Simulation summary

AlGdO₃ perovskite (Pnma); r²SCAN; equilibrium volume at 300 K: 10.48 Å^3/atom; mass density at 300 K: 7.36 g/cm^3; B_static: 202 GPa; bulk modulus (0 K): 196 GPa; bulk modulus (300 K): 194 GPa; isobaric heat capacity at 300 K: 93.0 J/(mol K) [expt.: volume 10.38 Å³/atom (295 K, diffraction), density 7.4 g/cm³ (perovskite, theoretical full density), bulk modulus 203 GPa]
MgP₄Si₂Zn (I4̄); r²SCAN; equilibrium volume at 300 K: 20.05 Å^3/atom; mass density at 300 K: 2.79 g/cm^3; B_static: 86 GPa; bulk modulus (0 K): 84 GPa; bulk modulus (300 K): 83 GPa; isobaric heat capacity at 300 K: 167.2 J/(mol K)
3R-AgO₂Rh; r²SCAN; equilibrium volume at 300 K: 12.87 Å^3/atom; mass density at 300 K: 7.83 g/cm^3; B_static: 160 GPa; bulk modulus (0 K): 156 GPa; bulk modulus (300 K): 154 GPa; isobaric heat capacity at 300 K: 77.6 J/(mol K)
Mg2GeO4 (Pnma); r²SCAN; equilibrium volume at 300 K: 11.04 Å^3/atom; mass density at 300 K: 3.98 g/cm^3; B_static: 121 GPa; bulk modulus (0 K): 117 GPa; bulk modulus (300 K): 115 GPa; isobaric heat capacity at 300 K: 128.8 J/(mol K) [expt.: density 4.018 g/cm³ (olivine, 298 K), bulk modulus 120 GPa (olivine, single crystal, 298 K, adiabatic); Mg2GeO4 (Fd-3m): volume 10.01 Å³/atom (diffraction)]
Mg₃₁O₃₂Zn (Pm3̄m); r²SCAN; equilibrium volume at 300 K: 9.46 Å^3/atom; mass density at 300 K: 3.65 g/cm^3; B_static: 168 GPa; bulk modulus (0 K): 161 GPa; bulk modulus (300 K): 159 GPa; isobaric heat capacity at 300 K: 1210 J/(mol K)
Cu (Fm3̄m); r²SCAN; equilibrium volume at 300 K: 11.61 Å^3/atom; mass density at 300 K: 9.09 g/cm^3; B_static: 163 GPa; bulk modulus (0 K): 159 GPa; bulk modulus (300 K): 153 GPa; isobaric heat capacity at 300 K: 24.4 J/(mol K) [expt.: volume 11.58 Å³/atom (diffraction), density 8.92 g/cm³ (annealed), bulk modulus 140 GPa (fcc), heat capacity 24.5 J/(mol K) (300 K)]
orthorhombic perovskite BiInO₃ (Pna2₁); r²SCAN; equilibrium volume at 300 K: 14.30 Å^3/atom; mass density at 300 K: 8.63 g/cm^3; B_static: 99 GPa; bulk modulus (0 K): 97 GPa; bulk modulus (300 K): 94 GPa; isobaric heat capacity at 300 K: 106.0 J/(mol K) [expt.: volume 13.99 Å³/atom (diffraction)]
B₂Ta₃ (P4/mbm); r²SCAN; equilibrium volume at 300 K: 12.65 Å^3/atom; mass density at 300 K: 14.82 g/cm^3; B_static: 272 GPa; bulk modulus (0 K): 268 GPa; bulk modulus (300 K): 266 GPa; isobaric heat capacity at 300 K: 102.0 J/(mol K) [expt.: density 15 g/cm³ (X-ray)]
O₆ScY₃ (Ia3̄); r²SCAN; equilibrium volume at 300 K: 14.29 Å^3/atom; mass density at 300 K: 4.74 g/cm^3; B_static: 154 GPa; bulk modulus (0 K): 150 GPa; bulk modulus (300 K): 148 GPa; isobaric heat capacity at 300 K: 202 J/(mol K)